First-principles data

Crystal & Space group & Method & r2SCAN-calculated gap in the absence of spin-orbit effects [eV] & measured \\
\hline
S2 Sr1 & #140 & r²SCAN & 1.67 & S2 Sr1 (C2/c): band gap 2.47 eV (nanostructure, diffuse reflectance) \\
Ag2MgO4 & I41/a & r²SCAN & 1.36 & - \\
C$_{15}$H$_{10}$F$_6$S$_2$ & #2 & r²SCAN & 2.93 & - \\
CaHAsO4 & P2/c & r²SCAN & 4.39 & - \\
Ba3 Ce1 N8 Re2 & #164 & r²SCAN & 1.47 & - \\
Al4 O7 Sr1 & #31 & r²SCAN & 4.79 & Al4 O7 Sr1 (C2/c): optical gap 5.11 eV (powder, doped with 15% Dy3+, combustion synthesis, UV absorption) \\
K3PaSn2O6 & P-3m1 & r²SCAN & 2.73 & - \\
vacancy-ordered double perovskite Rb2ZrCl6 & Fm-3m & r²SCAN & 3.96 & - \\
Au1 Br2 Cs6 H3 & #12 & r²SCAN & 2.79 & - \\
Cs1 Se3 Sn1 & #2 & r²SCAN & 1.34 & - \\
C$_9$H$_{10}$N$_4$O$_2$S & #2 & r²SCAN & 1.41 & - \\
Ba1 Cs3 H9 Mg2 & #164 & r²SCAN & 3.01 & - \\
As1 Na3 Se3 & #198 & r²SCAN & 2.36 & - \\